First-principles data

hybrid DFT (HSE06) predicts that K<sub>2</sub>CN<sub>4</sub>O<sub>5</sub> [No. 14] has a computed band gap of 4.33 eV.
hybrid DFT (HSE06) gives a nanosheet of CrAgP<sub>2</sub>S<sub>6</sub> [No. 13] (layer number N = 1) (remark: not the ground state) a computed band gap of 2.29 eV. In the lab, bulk CrAgP2S6 (P2/c) shows an optical gap of 1.32 eV (300 K, absorption onset from transmission and reflection).
hybrid DFT (HSE06) predicts that Ba<sub>2</sub>AsN<sub>2</sub> [No. 12] has a computed band gap of 1.21 eV.
hybrid DFT (HSE06) gives the Fr-Hg compound FrHg [No. 63] a computed band gap of 0.00 eV.
G0W0@r2SCAN gives barium aluminum selenide (BaAl<sub>4</sub>Se<sub>7</sub>) [No. 7] (r2SCAN+rVV10 optimized structure) a computed band gap of 4.12 eV.
DFT (PBEsol) predicts that a (100) slab of titanium vanadium carbide (Ti<sub>2</sub>VC<sub>3</sub>) [No. 139] (t<sub>film</sub> = 6.0 Å) has a computed band gap of 0.00 eV.
hybrid DFT (HSE06) predicts that Bi<sub>6</sub>AtO<sub>12</sub> [No. 148] has a computed band gap of 0.90 eV.
hybrid DFT (HSE06) predicts that a (010) slab of niobium palladium silicide (NbPdSi) [No. 62] (t<sub>film</sub> = 5.6 Å) has a computed band gap of 0.00 eV.
hybrid DFT (HSE06) predicts that the Nb-Ir-Cu-Al compound NbIrCuAl [No. 216] (in the unit cell of NbCoCuAl) (remark: doubtful) has a computed band gap of 0.39 eV.
DFT (PBEsol) gives strontium titanium tin oxide (Sr<sub>3</sub>TiSnO<sub>7</sub>) [No. 107] a computed band gap of 1.92 eV.
hybrid DFT (HSE06) predicts that the (101) surface of Ta5W4Pt [P4/mmm] (12.7 Å film) has a computed band gap of 0.00 eV.
hybrid DFT (HSE06) predicts that gallium niobium oxide (GaNbO<sub>4</sub>) [No. 216] (in the unit cell of AlNbO<sub>4</sub>) has a computed band gap of 6.70 eV.